Debye temperature, by material and method

### zinc-blende AlAs (F-43m)
| source | value | notes |
|---|---|---|
| measured | 417 K | sphalerite |
| HSE | 405 K | calculated |
| GGA-PBEsol | 381.1 K | calculated |
| PBE0 | 406 K | calculated |

### YRu3B2 (P6/mmm)
| source | value | notes |
|---|---|---|
| measured | 420 K | polycrystal, calorimetric, low-temperature heat capacity |
| GGA-PBEsol | 509.6 K | calculated |
| r²SCAN | 503 K | calculated |
| PET-OMAD-S (machine-learned potential) | 469.9 K | calculated |

### alpha-HgI2 (P42/nmc)
| source | value | notes |
|---|---|---|
| measured | 94 K | tetragonal, 293 K, from elastic constants, Hill average of single-crystal elastic constants, ultrasonic pulse |
| r²SCAN+rVV10 | 91 K | calculated |

### HfOs2 (P63/mmc)
| source | value | notes |
|---|---|---|
| measured | 318 K | polycrystal, calorimetric, low-temperature heat capacity |
| r²SCAN | 300 K | calculated |

### tetragonal WSi2 (I4/mmm)
| source | value | notes |
|---|---|---|
| measured | 715 K | - |
| measured | 625 K | single crystal, from elastic constants, from pulse-echo elastic constants at room temperature |
| DFT-LDA | 625.4 K | calculated |
| r²SCAN | 631 K | calculated |
| GGA-PBE | 605.7 K | calculated |

### Ti2CS (P63/mmc)
| source | value | notes |
|---|---|---|
| measured | 765 K | hexagonal 211 MAX phase, ceramic, calorimetric, specific heat |
| measured | 745 K | hexagonal 211 MAX phase, ceramic, 300 K, from elastic constants, ultrasonic time-of-flight |
| measured | 611 K | 211 MAX phase, calorimetric |
| r²SCAN | 778 K | calculated |
| GGA-PBEsol | 786 K | calculated |
| GGA-PBE | 758 K | calculated |

### YV6Sn6 (P6/mmm)
| source | value | notes |
|---|---|---|
| measured | 400 K | single crystal, calorimetric, T^3 term of low-temperature heat capacity in 30 kOe |
| r²SCAN | 423 K | calculated |

### LaAlGe (I41md)
| source | value | notes |
|---|---|---|
| measured | 436 K | LaPtSi-type tetragonal, calorimetric, heat capacity |
| GGA-PBEsol | 350.5 K | calculated |
| SevenNet-l3i5 (machine-learned potential) | 287.6 K | calculated |
| r²SCAN | 346.6 K | calculated |

### NaAg2 (Fd-3m)
| source | value | notes |
|---|---|---|
| measured | 233 K | polycrystal, calorimetric, low-temperature heat capacity |
| PET-OMAD-S (machine-learned potential) | 232.1 K | calculated |
| MACE-MPA-0 (machine-learned potential) | 216.1 K | calculated |
| DFT-LDA | 267.9 K | calculated |

### rock-salt LaSb (Fm-3m)
| source | value | notes |
|---|---|---|
| measured | 190 K | NaCl type, single crystal |
| GGA-PBE | 220.3 K | calculated |
| DFT-LDA | 235.6 K | calculated |
| GGA-PBEsol | 225.4 K | calculated |

### CeRh3B2 (P6/mmm)
| source | value | notes |
|---|---|---|
| measured | 432 K | calorimetric, T^3 term of low-temperature specific heat |
| r²SCAN | 462 K | calculated |

### EuF3 (Pnma)
| source | value | notes |
|---|---|---|
| measured | 283 K | from temperature dependence of Mössbauer spectral area, 10 to 295 K, 151Eu Mössbauer spectroscopy |
| r²SCAN | 397 K | calculated |

### half-Heusler ZrIrSb
| source | value | notes |
|---|---|---|
| measured | 297 K | polycrystal, 97% dense, from elastic constants, from ultrasonic sound speeds |
| GGA-PBEsol | 317.8 K | calculated |
| r²SCAN | 323 K | calculated |
| HSE | 335 K | calculated |

### Sc2Ni (Fd-3m)
| source | value | notes |
|---|---|---|
| measured | 352 K | fcc, calorimetric, extrapolated to 0 K |
| r²SCAN | 334 K | calculated |

### BaGdCuTe3 (Cmcm)
| source | value | notes |
|---|---|---|
| measured | 183 K | calorimetric, T³ term of the low-temperature heat capacity |
| r²SCAN+rVV10 | 185 K | calculated |